{"compound": "RbNa2BN2", "space_group": "I4/mmm", "method": "PET-MAD-S 1.6 (machine-learned potential)", "atomic volume [Å³/atom]": 16}
{"compound": "SnGeSeTe", "space_group": "R-3m", "system": "R-3m order with 38% unlike pairs", "method": "PET-MAD-S 1.6 (machine-learned potential)", "atomic volume [Å³/atom]": 27}
{"compound": "Ca2N (calcium subnitride)", "space_group": "R-3m, rhombohedral", "method": "vdW-DF-cx", "atomic volume [Å³/atom]": 23, "experiment": "volume = 24.02 Å³/atom (298 K, diffraction)"}
{"compound": "MnInF3", "space_group": "P2_13, cubic", "method": "r2SCANh", "atomic volume [Å³/atom]": 16}
{"compound": "Bi2In4O9", "space_group": "Pbam, orthorhombic", "method": "r²SCAN", "atomic volume [Å³/atom]": 16}
{"compound": "RuCu5", "space_group": "Cmmm, orthorhombic", "system": "at 5 GPa", "method": "PBEsol", "atomic volume [Å³/atom]": 11}
{"compound": "NbCr4Al", "space_group": "F-43m", "method": "r²SCAN", "atomic volume [Å³/atom]": 13}
{"compound": "KC3H", "space_group": "Imma, orthorhombic", "method": "r²SCAN", "atomic volume [Å³/atom]": 14}
{"compound": "Hg2MgZn3SSe5", "space_group": "Cm", "method": "HSE06", "atomic volume [Å³/atom]": 25}
{"compound": "Ba7GaBi2O2", "space_group": "I4/mmm", "method": "r²SCAN", "atomic volume [Å³/atom]": 35}
{"compound": "YScAl2N4", "space_group": "I-4m2", "method": "PBEsol", "atomic volume [Å³/atom]": 11}
{"compound": "Ca3CdZnAs2Se2", "space_group": "R3m", "method": "r2SCAN+rVV10", "atomic volume [Å³/atom]": 24}
{"compound": "MoZrTi2O8", "space_group": "P422, tetragonal", "system": "at 3 GPa", "method": "r²SCAN", "atomic volume [Å³/atom]": 10}
{"compound": "CuGeC", "space_group": "P3, trigonal", "method": "r²SCAN", "atomic volume [Å³/atom]": 15}
{"compound": "Y2Ru", "space_group": "Pnma", "method": "r²SCAN", "atomic volume [Å³/atom]": 24}
{"compound": "V2GeC", "space_group": "P6_3/mmc, hexagonal", "method": "BEEF-vdW", "atomic volume [Å³/atom]": 12}
{"compound": "Ba3Sc2O5F2", "space_group": "I4/mmm", "method": "HSE06", "atomic volume [Å³/atom]": 17}
{"compound": "MnCo2Ga4", "space_group": "P4/mmm", "method": "r²SCAN", "atomic volume [Å³/atom]": 14}
{"compound": "BaAu3Zn2", "space_group": "Cmcm, orthorhombic", "method": "r²SCAN", "atomic volume [Å³/atom]": 22}
{"compound": "Sc2CuN", "space_group": "P4/nmm", "method": "r²SCAN", "atomic volume [Å³/atom]": 14}
{"compound": "NiPd2Pt5", "space_group": "I4/mmm", "method": "r²SCAN", "atomic volume [Å³/atom]": 15}
{"compound": "Hf6NiGa2", "space_group": "P-62m, hexagonal", "method": "mBEEF", "atomic volume [Å³/atom]": 19}
{"compound": "NbAs2 (niobium diarsenide)", "space_group": "C2/m, monoclinic", "system": "+1.2% biaxial strain in the (001) plane", "method": "HSE06", "atomic volume [Å³/atom]": 18, "experiment": "unstrained NbAs2 (C2/m): volume = 18.01 Å³/atom (295 K, diffraction)"}
{"compound": "TiNb3Al4", "space_group": "Pmn2_1, orthorhombic", "method": "r²SCAN", "atomic volume [Å³/atom]": 17}
{"compound": "CuVO3", "space_group": "Im-3, cubic", "method": "r2SCAN+U", "atomic volume [Å³/atom]": 10}
{"compound": "NaLi2Zr3Rh3Sn3", "space_group": "Imm2, orthorhombic", "system": "at 12 GPa", "method": "PBEsol", "atomic volume [Å³/atom]": 16}
{"compound": "Sr4VMoO8", "space_group": "C2/m", "method": "r2SCAN+U", "atomic volume [Å³/atom]": 14}
{"compound": "Er2Y5Pd2Te2", "space_group": "Imm2, orthorhombic", "method": "r²SCAN", "atomic volume [Å³/atom]": 27}
{"compound": "Ba3CaOs2O9", "space_group": "P-3m1", "method": "r²SCAN", "atomic volume [Å³/atom]": 14}
{"compound": "1T-NiTe2", "space_group": "P-3m1", "method": "HSE06", "atomic volume [Å³/atom]": 23, "experiment": "volume = 22.94 Å³/atom (diffraction)"}
{"compound": "SmAsO4", "space_group": "I41/a", "method": "PBEsol", "atomic volume [Å³/atom]": 12}
{"compound": "LiO8", "space_group": "Cm", "method": "r²SCAN", "atomic volume [Å³/atom]": 10}